## GdBrF2 in R-3m
HSE06 results
calculated band gap: 6.1 eV

## L21 TiRu2Si
r2SCAN-L results
calculated band gap: 0.0 eV
lab value: band gap 0.24 eV (polycrystal)

## Ru3ZrSc2 in Cmmm
r2SCAN results
average volume per atom: 17 Å³/atom

## Sn3Cs2Se7 in C2/c, 119Sn Mössbauer spectrum
r2SCAN+rVV10 results
mean isomer shift δ with respect to CaSnO3 or SnO2: 1.44 mm/s

## Sr3OS2 in C2/c
r2SCAN results
modulus of rigidity (G): 34.2 GPa
tensile modulus: 84.6 GPa
ν: 0.24
density ρ: 3.90 g cm⁻³
B: 52.4 GPa
A^U: 0.13

## Pt3Cu in P4/mmm
PBEsol results
remark: doubtful
density of electronic states g(E) within roughly 0.2 eV on either side of the Fermi level: 1.379 states/eV per atom
Fermi-surface average of vF: 3.443 10⁵ m/s

## ZnAg3Sc4 in P4/mmm
PBEsol results
average volume per atom: 19 Å³/atom

## Cmc21 SrBi2Ta2O9(100) on P63/mmc CuAlO2(10-10)
r2SCAN+rVV10 with HSE06 band edges results
valence band offset ΔEv (positive if lower in the substrate): -1.88 eV
conduction band offset ΔEc (positive if lower in the substrate): -1.64 eV

## Al6Zr5Sc in Immm
r2SCAN results
minimum Zr–Al interatomic distance: 2.98 Å
minimum Sc–Al interatomic distance: 3.00 Å

## Cu2ZnAl in P4/mmm
r2SCAN results
imaginary part of the interband dielectric function at 0.5 eV: 28
imaginary part of the interband dielectric function at 0.75 eV: 15
imaginary part of the interband dielectric function at 1 eV: 3.9
imaginary part of the interband dielectric function at 1.25 eV: 1.8
imaginary part of the interband dielectric function at 1.5 eV: 2.8
imaginary part of the interband dielectric function at 2 eV: 27

## W2CuLaO8 in P-1, conduction electrons
r2SCAN with spin–orbit coupling results
remark: The undoped crystal's own electrons and holes change the coefficient by 10 μV/K or more up to 10¹⁸ per cm³ at 900 K, and the second set's often at heavier doping and lower temperature too. Those values hang on the gap, and on giving electrons and holes the same relaxation time. r2SCAN usually makes a gap too narrow. HSE06 gives these bands a gap of 2.64 eV
maximum power factor per unit relaxation time (PF/τ) at 300 K: 8.3 ×10¹⁰ W/(m K² s)
maximum power factor per unit relaxation time (PF/τ) at 600 K: 7.3 ×10¹⁰ W/(m K² s)
maximum power factor per unit relaxation time (PF/τ) at 900 K: 6.3 ×10¹⁰ W/(m K² s)

## LiBeAs in P4/nmm
r2SCAN results
B0: 57 GPa